We ran DFT (r2SCAN) on Ga₃AgSr₂ (space group Pmm2) and found that its hull distance is 41 meV/atom, its cohesive energy is 2.98 eV/atom, its electronic DOS g(E_F) is 0.29 per eV per atom, its bare electronic specific heat coefficient γ is 4.14 mJ/(mol K²) and its crystal density is 5.25 g/cm^3. We ran DFT (r2SCAN) on VPd2Au6 (space group C2/m) and found that its hull distance is 4 meV/atom, its cohesive energy is 3.84 eV/atom, its electronic DOS g(E_F) is 0.38 per eV per atom, its bare electronic specific heat coefficient γ is 8.10 mJ/(mol K²), its crystal density is 16.02 g/cm^3 and its formation enthalpy with spin-orbit coupling is -0.135 eV/atom. When CaAg4ZnIn2 (space group R-3m) is calculated with DFT (r2SCAN), the hull distance is 94 meV/atom, the cohesive energy is 2.62 eV/atom, the electronic DOS g(E_F) is 0.34 per eV per atom, the bare electronic specific heat coefficient γ is 6.32 mJ/(mol K²) and the crystal density is 7.78 g/cm^3. We ran DFT (r2SCAN) on Sn₂In₃Mg (space group Cmmm) and found that its hull distance is 97 meV/atom, its cohesive energy is 2.54 eV/atom, its electronic DOS g(E_F) is 0.43 per eV per atom, its bare electronic specific heat coefficient γ is 6.06 mJ/(mol K²), its crystal density is 6.57 g/cm^3 and its formation enthalpy with spin-orbit coupling is 0.033 eV/atom. We ran r²SCAN+rVV10 on InPtBa₂ (space group Cm) and found that its hull distance is 106 meV/atom, its cohesive energy is 3.92 eV/atom, its electronic DOS g(E_F) is 0.85 per eV per atom, its bare electronic specific heat coefficient γ is 8.00 mJ/(mol K²), its crystal density is 5.96 g/cm^3 and its formation enthalpy with spin-orbit coupling is -0.598 eV/atom. When Mo₃Sc₄ (space group Cmme) is calculated with DFT (r2SCAN), the hull distance is 99 meV/atom, the cohesive energy is 4.62 eV/atom, the electronic DOS g(E_F) is 0.81 per eV per atom, the bare electronic specific heat coefficient γ is 13.37 mJ/(mol K²) and the crystal density is 5.49 g/cm^3. When Al₃Zn₄ (space group C2/m) is calculated with DFT (r2SCAN), the hull distance is 82 meV/atom, the cohesive energy is 2.30 eV/atom, the electronic DOS g(E_F) is 0.30 per eV per atom, the bare electronic specific heat coefficient γ is 4.90 mJ/(mol K²) and the crystal density is 5.13 g/cm^3. We ran DFT (r2SCAN) on ordered Mg₀.₅Zn₀.₅Ir (space group C2/m) and found that its hull distance is 92 meV/atom, its cohesive energy is 4.61 eV/atom, its electronic DOS g(E_F) is 0.36 per eV per atom, its bare electronic specific heat coefficient γ is 1.70 mJ/(mol K²), its crystal density is 13.61 g/cm^3 and its formation enthalpy with spin-orbit coupling is -0.250 eV/atom. When Mg (space group I4/mmm) is calculated with DFT (r2SCAN), the hull distance is 27 meV/atom, the cohesive energy is 1.68 eV/atom, the electronic DOS g(E_F) is 0.39 per eV per atom, the bare electronic specific heat coefficient γ is 0.91 mJ/(mol K²) and the crystal density is 1.79 g/cm^3. As measured, Mg (P63/mmc) has a cohesive energy of 1.55 eV per atom (heat of sublimation). As measured, Mg (hex, P63/mmc) has a Sommerfeld coefficient of 1.3 mJ/(mol K²) and a density of 1.74 g/cm³. When Al₃Er₂Si₂ (space group C2/m) is calculated with DFT (r2SCAN), the hull distance is 0.0 meV/atom, the electronic DOS g(E_F) is 0.26 per eV per atom, the bare electronic specific heat coefficient γ is 4.34 mJ/(mol K²) and the crystal density is 6.05 g/cm^3. We ran r²SCAN+rVV10 on Ti₄MgTe₈ (space group R3̄m) and found that its hull distance is 48 meV/atom, its cohesive energy is 4.02 eV/atom, its electronic DOS g(E_F) is 0.51 per eV per atom, its bare electronic specific heat coefficient γ is 15.7 mJ/(mol K²), its crystal density is 5.72 g/cm^3 and its formation enthalpy with spin-orbit coupling is -0.825 eV/atom. We ran DFT (r2SCAN) on Au₃Ag₂Ba₂ (space group Cmcm) and found that its hull distance is 30 meV/atom, its cohesive energy is 3.44 eV/atom, its electronic DOS g(E_F) is 0.26 per eV per atom, its bare electronic specific heat coefficient γ is 4.34 mJ/(mol K²), its crystal density is 9.63 g/cm^3 and its formation enthalpy with spin-orbit coupling is -0.562 eV/atom. We ran DFT (r2SCAN) on IrPd3In4 (space group P4/mmm) and found that its hull distance is 34 meV/atom, its cohesive energy is 4.08 eV/atom, its electronic DOS g(E_F) is 0.28 per eV per atom, its bare electronic specific heat coefficient γ is 5.28 mJ/(mol K²), its crystal density is 11.69 g/cm^3 and its formation enthalpy with spin-orbit coupling is -0.447 eV/atom. When Ca₃Ge₂Si₂ (space group Immm) is calculated with DFT (r2SCAN), the hull distance is 46 meV/atom, the cohesive energy is 3.91 eV/atom, the electronic DOS g(E_F) is 0.47 per eV per atom, the bare electronic specific heat coefficient γ is 7.70 mJ/(mol K²) and the crystal density is 3.34 g/cm^3. When Mn₇Y₄Ge₆ (space group Im3̄m) is calculated with DFT (r2SCAN), the hull distance is 118 meV/atom, the cohesive energy is 4.15 eV/atom, the electronic DOS g(E_F) is 0.52 per eV per atom, the bare electronic specific heat coefficient γ is 20.9 mJ/(mol K²) and the crystal density is 6.29 g/cm^3. We ran DFT (r2SCAN) on NiTa₂Si₂ (space group C2/m) and found that its hull distance is 34 meV/atom, its cohesive energy is 6.64 eV/atom, its electronic DOS g(E_F) is 0.14 per eV per atom, its bare electronic specific heat coefficient γ is 1.60 mJ/(mol K²), its crystal density is 11.33 g/cm^3 and its formation enthalpy with spin-orbit coupling is -0.666 eV/atom. When AmAgFr₂I₆ (space group Fm3̄m) is calculated with r²SCAN+rVV10, the hull distance is 6 meV/atom, the electronic DOS g(E_F) is 0.54 per eV per atom, the bare electronic specific heat coefficient γ is 12.7 mJ/(mol K²), the crystal density is 5.89 g/cm^3 and the formation enthalpy with spin-orbit coupling is -1.306 eV/atom. We ran DFT (r2SCAN) on SnAu₂Sc₂ (space group P4/mbm) and found that its hull distance is 50 meV/atom, its cohesive energy is 4.44 eV/atom, its electronic DOS g(E_F) is 0.34 per eV per atom, its bare electronic specific heat coefficient γ is 4.05 mJ/(mol K²), its crystal density is 9.83 g/cm^3 and its formation enthalpy with spin-orbit coupling is -0.834 eV/atom. When CsCuIrS3 (space group P21/m) is calculated with DFT (r2SCAN), the hull distance is 37 meV/atom, the cohesive energy is 4.12 eV/atom, the electronic DOS g(E_F) is 0.33 per eV per atom, the bare electronic specific heat coefficient γ is 4.68 mJ/(mol K²), the crystal density is 5.91 g/cm^3 and the formation enthalpy with spin-orbit coupling is -0.697 eV/atom. When B2 GaIr is calculated with DFT (r2SCAN), the hull distance is 11 meV/atom, the cohesive energy is 5.41 eV/atom, the electronic DOS g(E_F) is 0.26 per eV per atom, the bare electronic specific heat coefficient γ is 1.20 mJ/(mol K²), the crystal density is 15.69 g/cm^3 and the formation enthalpy with spin-orbit coupling is -0.404 eV/atom. When GaIr (Pm-3m) is measured, the formation enthalpy is -86.6 kJ/mol (298 K, direct synthesis calorimetry). We ran DFT (r2SCAN) on AlRhCoY₂ (space group Imm2) and found that its hull distance is 38 meV/atom, its cohesive energy is 4.99 eV/atom, its electronic DOS g(E_F) is 0.53 per eV per atom, its bare electronic specific heat coefficient γ is 6.25 mJ/(mol K²) and its crystal density is 6.27 g/cm^3. When Al₂EuLaO₆ (space group Imm2) is calculated with DFT (r2SCAN), the hull distance is 15 meV/atom, the cohesive energy is 6.47 eV/atom, the electronic DOS g(E_F) is 0.08 per eV per atom, the bare electronic specific heat coefficient γ is 1.9 mJ/(mol K²) and the crystal density is 6.86 g/cm^3. We ran DFT (r2SCAN) on GaYbLiF₆ (space group P3̄1c) and found that its hull distance is 55 meV/atom, its cohesive energy is 4.66 eV/atom, its electronic DOS g(E_F) is 0.34 per eV per atom, its bare electronic specific heat coefficient γ is 7.11 mJ/(mol K²), its crystal density is 5.39 g/cm^3 and its formation enthalpy with spin-orbit coupling is -3.352 eV/atom. We ran DFT (r2SCAN) on Fe₂TaTi (space group P4/mmm) and found that its hull distance is 31 meV/atom, its cohesive energy is 5.63 eV/atom, its electronic DOS g(E_F) is 0.54 per eV per atom, its bare electronic specific heat coefficient γ is 5.08 mJ/(mol K²), its crystal density is 10.25 g/cm^3 and its formation enthalpy with spin-orbit coupling is -0.143 eV/atom.